Computed values

BSc2SnZr [P4/mmm, No. 123] / r²SCAN / principal EFG component V_zz at the Sc site -11.1 ×10²¹ V/m² / quadrupole asymmetry parameter for scandium 0.15 / Sc quadrupolar coupling constant C_Q (absolute value) 59.2 MHz / highest pure quadrupole resonance frequency of scandium 12.7 MHz / principal EFG component V_zz at the Zr site -28.8 ×10²¹ V/m² / quadrupole asymmetry parameter for zirconium 0.00
Pt3Cu2Zn3 [Immm] / GGA-PBEsol / formation energy from the elements -0.37 eV/atom
a-Ge26Se69Te5 / r²SCAN+rVV10 (remark: a learned potential made the glass) / density 4.202 g/cm^3 / Young modulus 13.830 GPa / mean coordination number ⟨r⟩ 2.540 / average nearest-neighbor bond length 2.395 angstrom / formation energy per atom -0.151 eV/atom
tetragonal BiOBr [P4/nmm], -4.5% biaxial strain in the (001) plane, other dimensions held / GW (G0W0@PBE) / calculated E_gap 3.46 eV [expt.: unstrained BiOBr (P4/nmm): band gap = 2.92 eV (experimental value quoted from Springer Materials)]
LiS4TaTl2 [C2, No. 5] / r²SCAN / r2SCAN gap without SOC 2.14 eV
In2Pd5Sb [I4/mmm, No. 139] / r²SCAN / volume-normalised absorption cross-section of a small spherical particle in water over 400–700 nm 24 μm²/μm³ / volume-normalised absorption cross-section of a small spherical particle in water over 700–1350 nm 5.2 μm²/μm³
Au2Si2Sr [P4/nmm, No. 129] / r²SCAN / Au–Si nearest-neighbor distance 2.51 angstrom / Sr–Si nearest-neighbor distance 3.34 angstrom
Ag2La2O2SeTe [P4mm, No. 99], substitutional N on the O site, under the most favorable growth conditions for the defect / r²SCAN with HSE06 band edges / charge-state 0 formation energy (E_F at the VB maximum) 2.71 eV / charge-state -1 formation energy (E_F at the VB maximum) 2.74 eV
samarium orthoaluminate [Pnma, No. 62], 600 K / r²SCAN / κ_L ∥ a (within one 100 nm grain) 3.8 W/(m·K) / b-axis lattice thermal conductivity of a single 100 nm grain 3.5 W/(m·K) / phonon thermal conductivity in the c direction inside one 100 nm grain 3.9 W/(m·K)
ReCoOs2 [Cmcm], dilute Cu solute / r²SCAN / dilute heat of solution of Cu 0.95 eV / Cu solution enthalpy at saturation 0.95 eV / relaxation volume of the Cu solute 1.6 Å3 / change in heat of solution ΔH_sol on going from the elemental reference to saturation 0.00 eV
wurtzite zinc(II) oxide [P63mc, No. 186], (10-10) in-plane biaxial strain of -1.5% / r²SCAN / lowest zone-center optical phonon frequency (negative if imaginary) 89.41 cm-1 / mean phonon thermal conductivity κ_ph at a temperature of 300 K 48.28 W/(m·K) / phonon thermal conductivity perpendicular to the c-axis at room temperature 46.10 W/(m·K) / κ_L along the c axis at room temperature 52.64 W/(m·K) / orientation-averaged phonon thermal conductivity at room temperature for isotopically pure material 53.71 W/(m·K) [expt.: unstrained ZnO (P63mc): thermal conductivity = 60 W/(m K) (ceramic, 298 K, 0.5% porosity), thermal conductivity = 54 W/(m K) (single crystal, along c, 300 K); unstrained ZnO (wurtzite, P63mc): thermal conductivity = 60 W/(m K) (in the basal plane)]
NiSn3Zr5 [P63/mcm, No. 193] / r²SCAN / mean Bader atomic volume of zirconium 16.5 Å3 / mean Bader atomic volume of nickel 18.7 Å3 / mean Bader atomic volume of tin 29.4 Å3